DFT results

At the G0W0+BSE level, AlLi₂H₅ (space group P4/mmm) shows a ground-state direct-exciton binding energy of 0.668 eV and a refractive index at λ = 589 nm from the Bethe–Salpeter equation of 1.905.
At the HSE06+BSE level, ZrSrSbPO₈ (space group Cm) (lattice parameters set to SrZrSbAsO₈ values) shows a ground-state direct-exciton binding energy of 1.461 eV, a first bright exciton energy E_X of 3.316 eV and a refractive index at λ = 589 nm from the Bethe–Salpeter equation of 1.860.
Experiment gives unstrained CaSO4 (CaSO4 II (anhydrite), Cmcm) a refractive index of 1.587 (average over directions). At the HSE06+BSE level, insoluble anhydrite (calcium sulphate) (-1.6% uniaxial deformation along [100]) shows a ground-state direct-exciton binding energy of 1.496 eV, a first bright exciton energy E_X of 7.308 eV and a refractive index at λ = 589 nm from the Bethe–Salpeter equation of 1.713.
According to HSE06+BSE, VNbAl₂O₈ (space group Pmma) has a ground-state direct-exciton binding energy of 1.554 eV, a first bright exciton energy E_X of 3.424 eV and a refractive index at λ = 589 nm from the Bethe–Salpeter equation of 2.105.
At the HSE06+BSE level, CHN (space group I4mm) shows a ground-state direct-exciton binding energy of 4.246 eV, a first bright exciton energy E_X of 5.378 eV and a refractive index at λ = 589 nm from the Bethe–Salpeter equation of 1.610.
At the HSE06+BSE level, InAgS₂O₈ (space group C2/m) shows a ground-state direct-exciton binding energy of 1.405 eV, a reflectivity at 589 nm of 7.212 % and an optical constant n at 589 nm of 1.734.
At the HSE06+BSE level, CuBC₄N₄ (copper(I) tetracyanoborate) (space group P4̄3m) shows a ground-state direct-exciton binding energy of 1.621 eV, a first bright exciton energy E_X of 3.366 eV and a refractive index at λ = 589 nm from the Bethe–Salpeter equation of 1.925.
According to HSE06+BSE, YInTa2O8 (space group P2) (on the lattice of LaYTa2O8) has a ground-state direct-exciton binding energy of 0.648 eV, a reflectivity at 589 nm of 14.20 % and an optical constant n at 589 nm of 2.209.
Measurements on RbCl (Fm-3m) find a refractive index of 1.549 (at 300 nm). According to HSE06+BSE, RbCl (rubidium chloride) (space group R3m) has a ground-state direct-exciton binding energy of 1.023 eV, a first bright exciton energy E_X of 4.979 eV and a refractive index at λ = 589 nm from the Bethe–Salpeter equation of 1.694.
According to HSE06+BSE, CsAgHfF6 (space group P312) has a ground-state direct-exciton binding energy of 3.221 eV.
When unstrained SiO2 (cristobalite) is measured, the refractive index is 1.487 (at 589 nm). When unstrained SiO2 (α-quartz, P3121) is measured, the exciton binding energy is 0.6 eV (single crystal, approximate, absorption edge minus first exciton peak). At the HSE06+BSE level, moganite (silicon dioxide) (strained +1.5% in shear between [010] and [001]) shows a ground-state direct-exciton binding energy of 1.103 eV and a refractive index at λ = 589 nm from the Bethe–Salpeter equation of 1.603.
At the HSE06+BSE level, Ruddlesden-Popper Zn₂K₃F₇ (+1.6% (100) biaxial strain) shows a ground-state direct-exciton binding energy of 1.452 eV, a first bright exciton energy E_X of 6.530 eV and a refractive index at λ = 589 nm from the Bethe–Salpeter equation of 1.508.
Experimentally, BaCO3 (witherite, Pnma) has a refractive index of 1.6 (powder, pigment, direction-averaged). According to HSE06+BSE, BaCO3 (space group Imm2) has a ground-state direct-exciton binding energy of 2.212 eV and a refractive index at λ = 589 nm from the Bethe–Salpeter equation of 1.743.
At the HSE06+BSE level, CsScTe₂O₈ (space group P3̄m1) (lattice parameters set to ScCsSe₂O₈ values) shows a ground-state direct-exciton binding energy of 1.809 eV, a first bright exciton energy E_X of 3.056 eV and a refractive index at λ = 589 nm from the Bethe–Salpeter equation of 1.829.
As measured, TiO2 (P42/mnm) has an exciton binding of 0.004 eV (by wavelength-modulated optical absorption, on a single crystal). As measured, TiO2 (phase not stated) has a refractive index of 2.71. At the HSE06+BSE level, TiO₂ (titania) (space group P6₃/mmc) shows a ground-state direct-exciton binding energy of 1.216 eV, a first bright exciton energy E_X of 3.709 eV, a strong optical absorption onset E_onset at 10 μm⁻¹ of 3.515 eV, a reflectivity at 589 nm of 10.05 % and an optical constant n at 589 nm of 1.928.
Experimentally, BeO (hexagonal, P63mc) has a refractive index of 1.72 (at 589 nm). Experimentally, BeO (wurtzite, P63mc) has an exciton binding energy of 175 meV. According to HSE06+BSE, BeO (space group P42/mnm) has a ground-state direct-exciton binding energy of 0.781 eV and a refractive index at λ = 589 nm from the Bethe–Salpeter equation of 1.764.
At the HSE06+BSE level, C₇H₅P (space group Pc) (remark: doubtful: the cell may not be fully relaxed) shows a ground-state direct-exciton binding energy of 1.652 eV.
At the HSE06+BSE level, Mg3MoN4 (space group Pmn21) (+1.5% biaxial strain in the (010) plane) shows a ground-state direct-exciton binding energy of 0.881 eV, a first bright exciton energy E_X of 3.760 eV and a refractive index at λ = 589 nm from the Bethe–Salpeter equation of 2.429.
At the HSE06+BSE level, AlB₂N₃ (space group P6₃mc) shows a ground-state direct-exciton binding energy of 0.390 eV, a first bright exciton energy E_X of 6.175 eV and a refractive index at λ = 589 nm from the Bethe–Salpeter equation of 2.188.
At the HSE06+BSE level, Rb2LaScS4 (space group P-3m1) (on the lattice of Rb2YScS4) (remark: doubtful) shows a ground-state direct-exciton binding energy of 0.472 eV, a first bright exciton energy E_X of 2.737 eV and a refractive index at λ = 589 nm from the Bethe–Salpeter equation of 2.619.
According to HSE06+BSE, MgCN2 (space group I-4m2) has a ground-state direct-exciton binding energy of 1.563 eV and a refractive index at λ = 589 nm from the Bethe–Salpeter equation of 1.744.
In experiments on BiVO4 (phase not stated), the refractive index is 2.45 (single crystal, at 670 nm, mean refractive index). According to HSE06+BSE, tetragonal zircon BiVO4 (space group I41/amd) has a ground-state direct-exciton binding energy of 0.465 eV, a first bright exciton energy E_X of 3.268 eV and a refractive index at λ = 589 nm from the Bethe–Salpeter equation of 2.469.
According to HSE06+BSE, HfSn₂Br₈ (space group C2/m) has a ground-state direct-exciton binding energy of 0.546 eV, a first bright exciton energy E_X of 2.630 eV and a refractive index at λ = 589 nm from the Bethe–Salpeter equation of 2.705.
At the G0W0+BSE level, ZrSi₂O₆ (space group P3̄1m) shows a ground-state direct-exciton binding energy of 0.773 eV and a refractive index at λ = 589 nm from the Bethe–Salpeter equation of 2.002.
According to HSE06+BSE, Li₂SnF₆ (lithium hexafluorostannate) (space group P3̄1m) has a ground-state direct-exciton binding energy of 2.427 eV, a first bright exciton energy E_X of 5.745 eV and a refractive index at λ = 589 nm from the Bethe–Salpeter equation of 1.534.
According to HSE06+BSE, wolframite indium niobate (+2% (001) biaxial strain) has a ground-state direct-exciton binding energy of 0.466 eV, a first bright exciton energy E_X of 4.403 eV and a refractive index at λ = 589 nm from the Bethe–Salpeter equation of 2.314.
Measurements on KO3Cl (P21/m) find a refractive index of 1.409 (monoclinic, at 589 nm, lower of two listed indices). According to HSE06+BSE, monoclinic KO₃Cl has a ground-state direct-exciton binding energy of 3.556 eV, a first bright exciton energy E_X of 4.582 eV and a refractive index at λ = 589 nm from the Bethe–Salpeter equation of 1.620.
As measured, ZrTiO4 (Pbcn) has a refractive index of 2.2 (film, at 500 nm). According to G0W0+BSE, ZrTiO4 (space group C2) (+3% biaxial strain in the (001) plane, other dimensions held) has a ground-state direct-exciton binding energy of 0.981 eV, a first bright exciton energy E_X of 4.075 eV and a refractive index at λ = 589 nm from the Bethe–Salpeter equation of 2.234.
When BaF2 (Fm-3m) is measured, the refractive index is 1.474 (CaF2 structure, at 589 nm). At the G0W0+BSE level, cubic barium fluoride shows a ground-state direct-exciton binding energy of 1.256 eV, a first bright exciton energy E_X of 8.669 eV and a refractive index at λ = 589 nm from the Bethe–Salpeter equation of 1.577.
At the HSE06+BSE level, ZrAuPO₅ (space group C2/c) shows a ground-state direct-exciton binding energy of 1.083 eV, a first bright exciton energy E_X of 2.958 eV and a refractive index at λ = 589 nm from the Bethe–Salpeter equation of 2.090.
According to HSE06+BSE, C4H10N4O2 (space group P21/c) has a ground-state direct-exciton binding energy of 1.427 eV, a first bright exciton energy E_X of 4.723 eV and a refractive index at λ = 589 nm from the Bethe–Salpeter equation of 1.763.
At the HSE06+BSE level, an ultrathin sheet of SiC (silicon carbide) (space group R3m) (2-layer slab) shows a ground-state direct-exciton binding energy of 0.647 eV and a first bright exciton energy E_X of 2.311 eV.